Calculated properties

According to r2SCAN+rVV10, SnSeS [P6_3mc, #186] (600 K) has a median speed of the phonons responsible for heat conduction along the hardest heat-flow direction of 1.4 km/s and a median τph (heat carriers, lowest-κ direction) of 22 ps. According to r2SCAN+rVV10, La(111) on Mo-ended Mo2B(001) (CuAl2 structure) has a work of separation of 3.14 J m⁻², a min(W_sep, 2γ_metal) of 1.70 J m⁻², a wetting angle of 0 ° and an interfacial separation of 2.44 angstrom. At the r2SCAN level, TaNiP [Pnma, #62] shows a bulk modulus of 248 GPa. According to r2SCAN+rVV10, face-centered cubic Pd(100) grown on γ-Ca2GeO4(010) (remark: this method failed a lab check: work of separation) has a work of separation of 1.01 J m⁻². At the r2SCAN+rVV10 level, Y4SnPTe2 [P2/m, #10] shows a bulk modulus of 68 GPa. At the r2SCAN level, CaYS2 [R-3m, #166] shows a ħΩ_p of 4.7 eV, a root-mean-square Fermi velocity of 0.75 ×10⁶ m/s, an electron–phonon coupling-weighted log-average phonon energy ħω_log of 20 meV, a coupling-weighted RMS phonon energy of 23 meV, an EPC constant λ × second moment of the phonon energy ⟨ω²⟩ of 170 meV² and a phonon energy ħω where cumulative λ(ω) reaches λ/2 of 19 meV. At the r2SCAN+rVV10 level, BaMgZnBi2 [P3m1, #156] shows a number of electrons in occupied 6p states per Bi atom of 4.8 and a mean energy of the filled bismuth 6p states measured from the Fermi level of -2.10 eV. According to r2SCAN, Ca4ZnIn3 [P4/mmm, #123] has an interband contribution to ε2 at 0.5 eV of 45, an interband contribution to ε2 at 0.75 eV of 13, an interband contribution to ε2 at 1 eV of 9.6, an interband contribution to ε2 at 1.25 eV of 15, an interband contribution to ε2 at 1.5 eV of 14 and an interband contribution to ε2 at 2 eV of 11. According to r2SCAN, CsAcTeSe [R3m, #160] has a me* of 0.58 m_0. According to r2SCAN, Hf2Si [I4/mcm, #140] has a resistivity ρa at T = 300 K of 34 μΩ-cm and a ρ (I ∥ c) at 300 K of 14 μΩ-cm. At the SevenNet-l3i5 (machine-learned potential) level, TiCu2Al [P4/mmm, #123] (P4/mmm ordered phase, 67% dissimilar pairs) shows an atomic volume of 14 Å³/atom. Experiment gives TiCu2Al (Fm-3m) a volume of 13.66 Å³/atom (diffraction). At the r2SCAN level, Na2YInI6 [R3] shows a theoretical E_gap of 2.8 eV. According to HSE06, the (100) surface of PbO [P2_12_12_1, #19] (7.9 Å thin film) has a surface ionization energy of 5.1 eV. At the HISS level, Ca3LaH9 [P3m1, #156] shows a theoretical Eg (HISS) of 2.35 eV and a theoretical HISS minimum direct gap minus fundamental gap of 0.38 eV. At the r2SCAN+rVV10 with HSE06 band edges level, a tellurium vacancy defect in La2AuScTe5 [Cmc2_1, #36] (Wyckoff position 4a at (0, 0.04, 0.62), chemical potentials most favourable to the defect) shows a defect formation energy at the valence band maximum (q = +2) of 1.74 eV, a defect formation energy at the valence band maximum (q = +1) of 1.38 eV, a defect formation energy at the valence band maximum (q = 0) of 0.97 eV and a defect formation energy at the valence band maximum (q = -1) of 1.76 eV. At the r2SCAN+rVV10 level, AgBi5Se8 [F-43m, #216] shows a vib. free energy (50 K) of 16 meV atom⁻¹, a vib. free energy (100 K) of 7 meV atom⁻¹, a vib. free energy (200 K) of -26 meV atom⁻¹, a vib. free energy (298 K) of -70 meV atom⁻¹, a vib. free energy (600 K) of -251 meV atom⁻¹ and a vib. free energy (1000 K) of -552 meV atom⁻¹. At the PET-OMAD-S (machine-learned potential) level, PbSn2ZnTe4 [P4mm] (at 8 GPa) shows an atomic volume of 26 Å³/atom. At the LMBJ level, Ca3BAsO3 [P63/mmc] (remark: doubtful) shows a hole effective mass (harmonic mean over directions) of 1.570 m_0. At the r2SCAN level, PtGa4 [Im-3m, #229] shows a majority-minus-minority spin polarisation of the current of 0.00 %, a minimum directional plasma frequency of 7.79 eV, a largest principal value of the plasma frequency tensor of 7.79 eV, a resistivity–MFP product of 8.3 10⁻¹⁶ Ω m², a resistivity–mean free path product along the most favorable axis of 8.3 10⁻¹⁶ Ω m² and a resistivity × electron MFP, worst axis of 8.3 10⁻¹⁶ Ω m². At the PET-OMAD-S (machine-learned potential) level, TaNb2Si2 [P4/mbm, #127] shows an elastic stiffness constant C44 of 111.0 GPa, a νH of 0.268, a longitudinal acoustic velocity (polycrystalline average) of 5.922 km/s, a vt (polycrystal) of 3.332 km/s and an elastic Debye temperature θD of 442.4 K. According to r2SCAN, Na2LiAs [P6_3/mmc, #194] has a hole eff. mass (ab plane) of 0.75 m_0 and a hole effective mass along c of 19 m_0. According to r2SCAN, Ti2AlC [R-3m, #166] ((11-20) plane strained biaxially by -1%) has an atomic volume of 14 Å³/atom. According to r2SCAN, CsPdPu2S4 [Cmcm, #63] has an atomic volume of 26 Å³/atom. According to r2SCAN, Pd4CuGaAs [P4/mmm, #123] has a number of electrons in occupied 4p states per Ga atom of 2.2, a mean energy of the filled gallium 4p states measured from the Fermi level of -4.33 eV, a number of electrons in occupied 4s states per As atom of 1.6, a mean energy of the filled arsenic 4s states measured from the Fermi level of -12.33 eV, a number of electrons in occupied 4p states per As atom of 3.5 and a mean energy of the filled arsenic 4p states measured from the Fermi level of -4.92 eV. According to r2SCAN+rVV10 shifted to the HSE06 gap, C16H8F4N2 [C2/c] has a 589 nm refractive index along an indicatrix axis inclined at 28° to a of 1.59, a n (E ∥ b, λ = 589 nm) of 1.93 and a refractive index at 589 nm at 36° to the c axis of 2.15. At the r2SCAN level, Ba3IrO6 [Fm-3m, #225] shows a θCW of -250 K. At the r2SCAN level, NaCdAs [Pnma, #62] shows a Cd–As nearest-neighbor distance of 2.73 angstrom and a Na–As nearest-neighbor distance of 3.01 angstrom. According to r2SCAN, thermessaite (K2Al(SO4)F3) has an elastic modulus c11 of 58.9 GPa, an elastic modulus c12 of 27.8 GPa, an elastic modulus c13 of 16.0 GPa, an elastic modulus c22 of 60.0 GPa, an elastic modulus c23 of 14.7 GPa and an elastic modulus c33 of 102 GPa. According to r2SCAN, TlCdO2 [P4/mmm, #123] has a smallest principal value of ħω_p of 4.14 eV, a second-highest principal plasma energy divided by the highest of 0.84, a solar absorptance αs (flat surface) of 54 %, a luminous transmittance in daylight (10 nm film) of 91 %, a plasmonic FOM (−Re ε/Im ε) at 633 nm of 0.00 and a reflectivity at 633 nm of 19 %. At the r2SCAN level, V2Fe4Al3 [P-3m1] shows an average QTAIM charge of V of 0.80 e, an average QTAIM charge of Fe of -1.30 e and an average QTAIM charge of Al of 1.20 e. At the r2SCAN level, TaCoNi4 [F-43m] shows a reflectance at a wavelength of 450 nm of 52 %, a reflectance at a wavelength of 550 nm of 56 %, a reflectance at a wavelength of 633 nm of 61 % and a reflectance at a wavelength of 650 nm of 62 %. According to r2SCAN, Sc4AsSe4 [I4/m, #87] has a real part of the dielectric function at 633 nm of 7.7 and an ε″(633 nm) of 6.4.